Within r2SCAN with HSE06 band edges, a Eu-for-Zn substitution in rhombohedral ZnGa4As4S (R3m) (in the growth that favours it most) is found to have a formation energy (charge 0, Fermi level at VBM) of 1.27 eV.

tetragonal MnFe4IrSi2 (P-4m2) was studied in DFT-r2SCAN, where its unscreened Drude plasma energy equals 4.85 eV, its minimum Drude plasma frequency over polarization directions equals 4.26 eV, its lowest plasmon excitation energy equals 20.98 eV, its solar absorptance of an opaque sample equals 42 %, its light transmittance τv of a 10 nm layer equals 20 % and its spectral width of the hyperbolic regime equals 0.00 eV.

TaC on InP(001) was studied in r2SCAN with HSE06 band edges (remark: this method failed a lab check: a barrier's change between two contacts on one III–V crystal; this method failed a lab check: a barrier's change between two nitrides or other such compounds on Si or Ge), where its n-type Schottky barrier height equals 0.423 eV and its p-type Schottky barrier height equals 0.913 eV.

CdHg2ZnTe4 (P3m1) was studied in DFT-r2SCAN, where its E_form equals -0.36 eV atom⁻¹.

the 4H-SiC–a-Tb0.8B0.2O1.5 interface was studied in r2SCAN with hybrid band edges (remark: a learned potential made the glass; 4f levels left out), where its VBO (barrier for holes) equals 2.323 eV.

Within DFT-HSE06, the monoclinic MgHg2Te3 (010) surface (Cc) (MgHgTe2-terminated, with Hg2Te2 beneath, from the bulk band edges) is found to have a surface ionization potential (IP) of 5.53 eV.

orthorhombic CaIn2CrF6 (Pmmn) was studied in DFT-HSE06, where its highest Cr on-site moment magnitude within atom-centered spheres equals 3.08 μB.

Within DFT-r2SCAN, the cubic Mo3Ru (111) surface (Pm-3n) is found to have a surface formation energy of 3.03 J/m².

Within r2SCAN+rVV10, HgGaAlTe2Se2 (C2) is found to have a mean net atomic charge of Hg from Bader analysis of 0.28 e, a mean net atomic charge of Ga from Bader analysis of 0.89 e, a mean net atomic charge of Al from Bader analysis of 2.10 e, a mean net atomic charge of Te from Bader analysis of -0.67 e and a mean net atomic charge of Se from Bader analysis of -0.97 e.

Within PET-OMAD-S (machine-learned potential), cubic palladium monogermanide (PdGe) (P2_13) (at 5 GPa) is found to have an atomic volume of 14.8 Å3/atom. When PdGe (Pnma) at ambient pressure is measured, the volume is 15.75 Å³/atom (diffraction).

Within rVV10, a sheet of Mo3Re2S10 (Cm) (2 layers) is found to have a cleavage energy Ecl of 0.50 J/m².

Within r2SCAN+rVV10 shifted to the HSE06 gap, C6H15N3O7 (C2/c) is found to have a refractive index in the long-wavelength limit of 1.58, a high-frequency dielectric constant ε∞ of 2.51, a real part of the complex refractive index at 589 nm of 1.60, a birefringence Δn at long wavelengths of 0.154, a birefringence Δn at 589 nm of 0.164 and an Abbe's number of 61.

tetragonal TiVMo6 (P4/mmm) was studied in DFT-r2SCAN, where its shear modulus of elasticity equals 93.3 GPa, its elastic modulus equals 248 GPa, its Poisson's ratio equals 0.33, its density equals 9.17 g cm⁻³, its bulk modulus equals 243 GPa and its Ranganathan–Ostoja-Starzewski anisotropy index equals 0.46.

Within r2SCAN+U, triclinic Ni2Mn3Cr(PO4)6 (P1) is found to have an electron density-of-states effective mass of 2.0 m0, a 300 K effective density of conduction-band states NC of 7.1e+19 per cm³, a separation between the lowest conduction band and the next one of the same spin of 0.39 eV, an E_CBM(opposite spin) − E_CBM of 0.24 eV, a hole eff. mass of 3.2 m0 and an effective hole mass for density of states calculations of 3.8 m0.

Within DFT-r2SCAN, diopside (calcium magnesium metasilicate) (C2/c) is found to have an atomic volume of 11.0 Å3/atom. In experiments on CaMgSi2O6 (C2/c), the volume is 10.98 Å³/atom (diffraction).

rhombohedral Sc2Pt6B (R-3m) was studied in DFT-r2SCAN, where its average interband contribution to Im(ε) in the 800–2500 nm range equals 22.

Within HSE06 + SOC, p-type transport in orthorhombic SrYCuTe3 (Cmcm) is found to have a (PF/τ)_max (300 K) of 4.1 ×10¹⁰ W/(m K² s), a (PF/τ)_max (600 K) of 13 ×10¹⁰ W/(m K² s) and a (PF/τ)_max (900 K) of 22 ×10¹⁰ W/(m K² s).

Within a hybrid's calculation of manganese's light (HSE06 ΔSCF on r2SCAN+U's structure, scaled to measurement), monoclinic MgZnGaBr7 (Cc) is found to have a Mn²⁺ photoluminescence (PL) energy of 1.97 eV.

Within DFT-HSE06, a F-for-O substitution in monoclinic BaBi2B4O10 (P2_1/c) (site 4e at 0.44 0.12 0.41) is found to have a (0/+) CTL above the VBM of 3.79 eV, a (0/+) CTL below the CBM of 0.91 eV, a (-/0) CTL above the VBM of 3.93 eV and a (-/0) CTL below the CBM of 0.77 eV.

Within DFT-HSE06, tetragonal Fe4TiSi3 (P4/mmm) (+2% biaxial strain in the (001) plane) is found to have a calculated minimum vertical band gap of 1.028 eV.

hexagonal Nb3AsS3 (P6_3/m) was studied in DFT-r2SCAN, where its unscreened Drude plasma energy equals 2.12 eV, its minimum Drude plasma frequency over polarization directions equals 1.36 eV, its lowest plasmon excitation energy equals 20.71 eV, its solar absorptance of an opaque sample equals 57 %, its light transmittance τv of a 10 nm layer equals 33 % and its spectral width of the hyperbolic regime equals 0.00 eV.

orthorhombic MgHf5Zn6 (Immm) was studied in DFT-r2SCAN, where its plasma frequency equals 2.67 eV, its rms band velocity at the Fermi level equals 3.03 ×10⁵ m/s, its product of resistivity and mean free path equals 22.7 ×10⁻¹⁶ Ω m², its minimum unscreened plasma frequency equals 1.94 eV, its largest intraband plasma frequency equals 3.07 eV and its ρλ product along the best axis equals 17.6 ×10⁻¹⁶ Ω m².

Within DFT-r2SCAN, orthorhombic Ca3Mg4Pd4 (Immm) is found to have a reflectivity for light of wavelength 450 nm of 55 %, a reflectivity for light of wavelength 550 nm of 69 %, a reflectivity for light of wavelength 633 nm of 73 % and a reflectivity for light of wavelength 650 nm of 74 %.

Within r2SCAN+rVV10, monoclinic Sn6AsTe3S2 (C2/m) is found to have a volume-specific absorption cross-section σ_abs/V of a small sphere in H₂O (400–700 nm) of 8.7 μm²/μm³ and a volume-specific absorption cross-section σ_abs/V of a small sphere in H₂O (700–1350 nm) of 1.8 μm²/μm³.